formula, space group, case, method, remark, result, lab value
Pd5Zn2, C2/c, -, r²SCAN, -, Pd 4d partial density of states at the Fermi level per eV per Pd atom 0.39; Zn 3d partial density of states at the Fermi level per eV per Zn atom 0.005, -
Mg4RuIrSi2, P-6m2, -, r²SCAN, -, enthalpy of formation -0.49 eV atom⁻¹, -
PuI2F, R3m, -, r2SCAN+rVV10, -, magnetic moment at the Pu site 4.50 μ_B, -
Au6SnSb, I4/mmm, -, r²SCAN, -, g(E_F) 0.19 per eV per atom, -
Ti2Ta2C3, C2/m, -, r²SCAN, -, second-order elastic constant C44 149 GPa; second-order elastic constant C55 136 GPa; second-order elastic constant C66 127 GPa; second-order elastic constant C15 41.2 GPa; second-order elastic constant C25 -5.8 GPa; second-order elastic constant C35 45.3 GPa, -
alpha-SnS, Pnma, -, PBEsol, doubtful: it relaxed to a cell whose proportions differ from the given one's by over 8%, "min. optical phonon freq. at Γ (imag. as negative) 37.91 cm^-1; orientation-averaged phonon thermal conductivity at 300 K 2.008 W m⁻¹ K⁻¹; κ_l,avg (300 K, no isotope scattering) 2.040 W m⁻¹ K⁻¹", "thermal conductivity = 2.42 W/(m K) (single crystal, 300 K, light flash and DSC)"
zincblende gallium arsenide, F-43m, pair made of a missing arsenic atom and tellurium substituting for arsenic (V_As–Te_As), HSE06, Te_As–v_As can rearrange into a lower defect; v_As can rearrange into a lower defect, pairing energy for Te_As^• + V_As^• → (Te_As-V_As)^•• (positive means attraction) 0.10 eV, -
NbNi2S3, P2_1/m, -, r2SCAN+rVV10, -, g(E_F) 0.52 per eV per atom, -